Simulation summary

Within DFT-PBEsol, fluorite-type PtAl2 ([001] axis strained by -3.6%, remaining dimensions unchanged) is found to have a wavenumber of the lowest-lying optical phonon at the Brillouin zone centre (negative if imaginary) of 254.8 1/cm.
Y2ScAg3 (space group P4/mmm) was studied in BEEF-vdW, where its average DOS within approximately ±0.2 eV of the Fermi level equals 0.755 states/eV per atom.
LiAc2IrO6 (space group R-3) was studied in DFT-r2SCAN, where its saturation magnetization equals 0.18 T.
Within DFT-r2SCAN, Ti2Cd (space group I4/mmm) is found to have a mean atomic volume of 18.2 A^3/atom. Experiment gives it a volume of 18.36 Å³/atom (diffraction).
AuSnIrS3 (space group Cmcm) was studied in DFT-r2SCAN, where its interband imaginary permittivity ε″ at 0.5 eV equals 16, its interband imaginary permittivity ε″ at 0.75 eV equals 6.2, its interband imaginary permittivity ε″ at 1 eV equals 5.0, its interband imaginary permittivity ε″ at 1.25 eV equals 6.4, its interband imaginary permittivity ε″ at 1.5 eV equals 7.2 and its interband imaginary permittivity ε″ at 2 eV equals 10.
PbZnS2 (space group Pmn21) was studied in DFT-PBEsol, where its hole effective mass m_h* harmonically averaged over directions equals 0.787 m0.
Ca6MgAl (space group I4/mmm) was studied in DFT-r2SCAN, where its DOS at the Fermi level equals 0.80 per eV per atom.
Within r2SCAN+rVV10, ordered Cd0.5Zn0.5Te (space group Cm) is found to have a high-frequency edge of the phonon DOS of 193 1/cm, a highest zone-center longitudinal optical phonon frequency of 193 1/cm, a mean phonon frequency of 113 1/cm, a T_D derived from the average phonon frequency of 217 K, a largest phonon DOS gap of 0 1/cm and a zero-point energy of 21.1 meV atom⁻¹.
Ni8Ge2P (space group Immm) was studied in DFT-r2SCAN, where its real part ε_1 of the complex permittivity for 633 nm light equals -6.6 and its imaginary part of the relative permittivity at 633 nm equals 17.
Within DFT-r2SCAN, PdNiO2 (space group R-3m) is found to have an average DOS within approximately ±0.2 eV of the Fermi level of 0.607 states/eV per atom and a mean magnitude of the group velocity on the Fermi surface of 2.973 10⁵ m/s.
MgMnSnO4 (space group Imma) was studied in r2SCAN+U, where its one-dimensional rms displacement of Mg atoms at 0 K equals 0.050 Å, its one-dimensional rms displacement of Mn atoms at 0 K equals 0.043 Å, its one-dimensional rms displacement of Sn atoms at 0 K equals 0.031 Å and its one-dimensional rms displacement of O atoms at 0 K equals 0.053 Å.
Within r2SCAN+rVV10, Mg(ClO4)2·2H2O (space group C2/m) (remark: has imaginary modes; without LO-TO splitting) is found to have a highest optical phonon frequency at Γ of 3799 1/cm.
Within DFT-r2SCAN, Na2AcPuO6 (space group P21/c) is found to have a ΔH_f of -2.62 eV/atom.
Within DFT-r2SCAN, Sr4Th3UN8 (space group R-3m) is found to have a DOS at the Fermi level of 0.32 per eV per atom.
benitoite-type KMgP3O9 was studied in DFT-r2SCAN, where its highest longitudinal-optic (LO) polar mode frequency equals 1351 1/cm.
Within r2SCAN+rVV10, F-43m AlP(110) on P-4m2 AlGaAs2(100) [zincblende (110)] is found to have a separation work of 2.13 J/m², a minimum atom–atom separation across the interface of 2.38 Å and a dipole-induced energy shift at the interface of 0.07 eV.
Within r2SCAN+rVV10, C18H14BrN3O2S (space group P-1) is found to have a hole eff. mass (8° from [1−1−1]) of 2.6 m0, a m_h at 7° to [100] of 12 m0 and a hole effective mass m_h* at 24° from the b* axis of 38 m0.
Pt4Al (space group P4/m) was studied in DFT-PBEsol, where its mean atomic volume equals 14.7 A^3/atom.
Holes in SrTa2O6 (space group P-31m) was studied in HSE06 + spin-orbit coupling, where its Seebeck coefficient α for a doping density of 1e+18/cm³ at 600 K equals 813 μV K⁻¹, its Seebeck coefficient α for a doping density of 1e+19/cm³ at 600 K equals 614 μV K⁻¹, its Seebeck coefficient α for a doping density of 1e+20/cm³ at 600 K equals 416 μV K⁻¹ and its Seebeck coefficient α for a doping density of 1e+21/cm³ at 600 K equals 220 μV K⁻¹.
Within DFT-r2SCAN, amorphous CoFeB (atomic ratio Co:Fe:B = 59:20:21) (remark: a learned potential made the glass) is found to have a density of 8.063 g/cm^3, an average atomic coordination of 12.195, an average bond length d_avg of 2.414 Å and a formation energy E_f of 0.013 eV/atom.
Mg9PdSi10P20 (space group I-4) was studied in DFT-r2SCAN, where its mean atomic volume equals 20.7 A^3/atom.
Within r2SCAN+rVV10 with HSE06 band edges, a film of Cu(111) on olivine-structured Mg2SiO4(100) is found to have an E_c − E_F at the interface of 3.62 eV.
Within DFT-r2SCAN, Rb3Nb(O2)4 (space group I-42m) is found to have a closest O–O contact distance of 1.48 Å, a shortest Nb–O distance of 2.00 Å and a shortest Rb–O distance of 2.81 Å.
SrCu3Ge2 (space group C2/m) was studied in DFT-r2SCAN, where its CIELAB lightness L* equals 76, its a* coordinate in CIELAB color space equals 1, its b* value equals 9 and its chroma C* equals 9.
Within DFT-HSE06, the (101) surface of LaAgTiO4 (space group P4/nmm) (ending in O over La, from the bulk band edges) is found to have a surface IP of 6.32 eV.
BC2V6 (space group R-3) was studied in PET-MAD-S 1.6 (machine-learned potential), where its mean atomic volume equals 11.0 A^3/atom.
Within r2SCAN + spin-orbit coupling, holes in Cu3VSe2S2 (space group Cmm2) (remark: The undoped crystal's own electrons and holes change the coefficient by 10 μV/K or more up to 10¹⁸ per cm³ at 900 K, and the second set's often at heavier doping and lower temperature too. Those values hang on the gap, and on giving electrons and holes the same relaxation time. r2SCAN usually makes a gap too narrow. HSE06 gives these bands a gap of 1.77 eV) is found to have a Seebeck coefficient α for a doping density of 1e+18/cm³ at 900 K of 578 μV K⁻¹, a Seebeck coefficient α for a doping density of 1e+19/cm³ at 900 K of 528 μV K⁻¹, a Seebeck coefficient α for a doping density of 1e+20/cm³ at 900 K of 336 μV K⁻¹ and a Seebeck coefficient α for a doping density of 1e+21/cm³ at 900 K of 154 μV K⁻¹.
Within DFT-r2SCAN, FePt9Al2 (space group P4/mmm) is found to have a single-crystal elastic constant C11 of 343 GPa, a single-crystal elastic constant C12 of 203 GPa, a single-crystal elastic constant C13 of 201 GPa, a single-crystal elastic constant C33 of 346 GPa, a single-crystal elastic constant C44 of 117 GPa and a single-crystal elastic constant C66 of 120 GPa.
RbCrP2Se7 (space group C2) was studied in r2SCAN+rVV10, where its electron effective mass m_n* (density of states) equals 1.9 m0, its N_C (300 K) equals 6.6e+19 cm^-3, its E(next same-spin CB) − E(lowest CB) equals 0.02 eV, its hole eff. mass equals 2.6 m0, its hole DOS effective mass equals 4.1 m0 and its 300 K effective density of valence-band states N_V equals 2.1e+20 cm^-3.
CaReN3 (space group C2/c) was studied in DFT-r2SCAN, where its V_zz(Re) equals 13.9 ×10²¹ V/m², its EFG asymmetry parameter η at the Re site equals 0.48, its Re NQCC (absolute value) equals 650 MHz and its highest NQR transition frequency for Re equals 187 MHz.
InCrSnF6 (space group P3m1) was studied in DFT-HSE06, where its electronic dielectric constant equals 3.27, its refractive index (RI) equals 1.81, its optical birefringence equals 0.082, its below-bandgap Fresnel reflectance equals 0.083 and its electronic polarizability volume equals 14.3 Å³ per formula unit.
Within r2SCAN with HSE06 band edges, Fe3Si/BP(001) (remark: this method failed a lab check: a barrier's change between two contacts on one III–V crystal; this method failed a lab check: a barrier's change between two nitrides or other such compounds on Si or Ge) is found to have an E_c − E_F at the interface of 1.21 eV and an E_F − E_v at the interface of 0.74 eV.